BaMo6Se8 (space group R-3, #148); r2SCAN meta-GGA; calculated band gap Eg 0.00 eV; vs experimental value: band gap = 0 eV (Chevrel, a metal, no gap)
V3Se2 (space group I4/mmm, #139); rVV10; D_calc 6.049 g/cm3; nearest-neighbor distance averaged over all atoms 2.590 angstrom; lattice parameter a 3.197 angstrom; unit-cell edge length c 16.69 angstrom; ⟨dNN⟩ (Se site, 5-fold coordination) 2.590 angstrom
ZrPtS4 (space group P2/m, #10), +1% biaxial strain in the (100) plane; DFT-LDA (remark: doubtful); hole eff. mass (directional harmonic avg.) 0.644 m_e
Sc3TlC (space group Pm-3m), electrons; r²SCAN with spin–orbit coupling (remark: The undoped crystal's own electrons and holes change the coefficient by 10 μV/K or more up to 10²⁰ per cm³ at 300 K, up to 10²⁰ at 600 K and up to 10²¹ at 900 K, and the second set's often at heavier doping and lower temperature too. Those values, of which some even have their sign reversed, hang on the overlap, and on giving electrons and holes the same relaxation time. r2SCAN can close a real gap. HSE06 gives these bands no gap); maximum power factor divided by relaxation time at 300 K 8.4 ×10¹⁰ W/(m K² s); maximum power factor divided by relaxation time at 600 K 27 ×10¹⁰ W/(m K² s); maximum power factor divided by relaxation time at 900 K 37 ×10¹⁰ W/(m K² s)
InGaZnO4 (space group P2/m), Al on Ga's site next to Sn on In's site, an ordered alloy; HSE06 hybrid DFT; binding energy (Fermi level at the valence band maximum, positive = bound) 0.01 eV; binding energy (Fermi level in the middle of the gap, positive = bound) 0.01 eV; binding energy (Fermi level at the conduction band minimum, positive = bound) 0.01 eV; binding energy (neutral pair from neutral constituents, positive = bound) 0.01 eV
VWAl (space group Cmcm, #63); r2SCAN meta-GGA; average Bader volume of V 10.8 Å3; average Bader volume of W 21.4 Å3; average Bader volume of Al 11.3 Å3
CsMnAs (space group P4/nmm, #129); r²SCAN+rVV10; first-order pressure coefficient of the electronic gap -132 meV/GPa; calculated bandgap volume deformation potential αV 3.12 eV; calculated rate of change of the minimum vertical gap with the natural logarithm of volume 3.18 eV; logarithmic volume derivative of the magnetic moment 0.13; bulk modulus (K) 23.5 GPa
OsOBr2 (space group Immm), on the lattice of OsOCl2; HISS+SOC; calculated band gap Eg 0.00 eV
Mn2Pb (space group P63/mmc, #194); LDA (VWN); net magnetic moment μ 1.98 μB/atom
PtAuAl4 (space group P4/mmm, #123); PBEsol with spin–orbit coupling; ħω_ph at 50% of cumulative ρ(77 K) 10 meV
Ba2NbO4 (space group I4/mmm, #139); HSE06 hybrid DFT; compression modulus 111 GPa
CoNi3 (space group I4/mmm); r2SCAN meta-GGA; main component Vzz of the EFG tensor at Co -0.96 ×10²¹ V/m²; quadrupole asymmetry parameter for cobalt 0.00; Co NQCC (absolute value) 9.70 MHz; highest ν_NQR(Co) 2.08 MHz
C13H9BF2N2O (space group Cc, #9); r²SCAN+rVV10; second-order elastic constant C11 18.4 GPa; second-order elastic constant C12 6.8 GPa; second-order elastic constant C13 11.7 GPa; second-order elastic constant C22 18.5 GPa; second-order elastic constant C23 5.6 GPa; second-order elastic constant C33 17.7 GPa
Ag2LaYSe4 (space group P2/m, #10), on the lattice of Na2LaYSe4; LDA (VWN); calculated smallest direct gap 1.776 eV
InGaAs (In fraction 0.75)/InAsP (P fraction 0.75) heterostructure, coherently strained to (001)-oriented GaSb; HSE06 with spin–orbit coupling; conduction band offset of the second layer with respect to the first layer 0.351 eV; valence band offset of the first layer with respect to the second layer 0.225 eV; calculated bandgap of the first layer 0.194 eV; calculated bandgap of the second layer 0.769 eV
La2Pt6AlSi (space group Pmmn, #59); r2SCAN meta-GGA; color coordinate L* 77; CIE a* 1; yellowness (b*) 4; colour coordinate C* (CIELAB) 4
CaCrNiAs2 (space group I-4m2), spins parallel; DFT (PBEsol); average volume per atom 17.3 A^3/atom
Ca5Al2Sb6 (space group Pbam, #55), at 300 K; r²SCAN+rVV10; lattice thermal conductivity κL in the a direction 1.5 W/mK; lattice thermal conductivity along [010] 1.5 W/mK; lattice thermal conductivity along [001] 2.8 W/mK; vs experimental value: thermal conductivity = 1.5 W/(m K) (polycrystal, 305 K, less the electrons' part)
ferroelectric orthorhombic hafnium oxide, -2.25% uniaxial strain along [001], other dimensions held; DFT (PBEsol); calculated smallest direct gap 4.614 eV; vs experimental value: unstrained HfO2 (phase not stated): smallest direct gap = 5.9 eV
La6GaSn2, (10-10)-oriented slab, about 7 Å thick (on the ordered crystal's own axes); HSE06 hybrid DFT; electronic density of states near the Fermi level (within about 0.2 eV) 0.964 states/eV per atom
SnHg5Se3TeS2 (space group Cm, #8); DFT (PBEsol); formation energy from the elements -0.21 eV/atom
Sr2FePdO6 (space group R-3); r²SCAN+U; average Bader volume of Sr 15.4 Å3; average Bader volume of Fe 7.0 Å3; average Bader volume of Pd 10.3 Å3; average Bader volume of O 12.1 Å3
Ge7Si25 (space group P1), holes; r²SCAN with spin–orbit coupling (remark: The undoped crystal's own electrons and holes change the coefficient by 10 μV/K or more up to 10¹⁹ per cm³ at 900 K, and the second set's often at heavier doping and lower temperature too. Those values hang on the gap, and on giving electrons and holes the same relaxation time. r2SCAN usually makes a gap too narrow. HSE06 gives these bands a gap of 1.04 eV); thermopower at 900 K for a doping level of 1e+18 cm⁻³ 172 μV/K; thermopower at 900 K for a doping level of 1e+19 cm⁻³ 420 μV/K; thermopower at 900 K for a doping level of 1e+20 cm⁻³ 250 μV/K; thermopower at 900 K for a doping level of 1e+21 cm⁻³ 84 μV/K
IrSbAs (space group P21/c), Te on As's site, in the growth that favours it most; r²SCAN with HSE06 band edges; E_form at the VBM (q = +1) 0.09 eV
Nb2VRh (space group P4/mmm), +4.5% biaxial strain in the (001) plane, other dimensions held; HSE06 hybrid DFT; lowest ω_opt(Γ) (< 0 if imaginary) 38.56 cm-1
BaLa2ZnO5 (space group I4/mcm); r2SCAN meta-GGA; wavenumber ν̃ of the most intense IR line 164 cm-1; maximum IR mode intensity 1330 km/mol; total intensity of the IR-active modes 7388 km/mol; ωLO,max 626 cm-1
PtAu2 (space group P-3m1, #164); r2SCAN meta-GGA; average volume per atom 16.7 A^3/atom
Na4PuO5 (space group I4/m, #87); r2SCAN meta-GGA; distance to the convex hull 1 meV/atom; energy of cohesion 4.44 eV/atom; D_calc 5.39 g/cm3; E_form (SOC) -2.313 eV/atom
Ca2AgSn2 (space group P4/mbm, #127); r2SCAN meta-GGA; ρλ product along the least favorable axis 67.9 ×10⁻¹⁶ Ω m²
LiBaP (space group P63/mmc, #194); r2SCAN meta-GGA; compression modulus 42 GPa
Zn2Sn2As3P (space group C2, #5), point defect Al_Zn, in the growth that favours it most; r²SCAN+rVV10 with HSE06 band edges; formation energy for EF in the middle of the band gap 0.30 eV
HgMgTe (Hg fraction 0.257) (space group F-43m, #216), random solid solution; r²SCAN+rVV10; alloy mixing energy E_mix 8.3 meV/atom; alloy interaction parameter 0.086 eV per shared site; D_calc 4.86 g/cm3; unit-cell volume increase over the Vegard value -0.1 %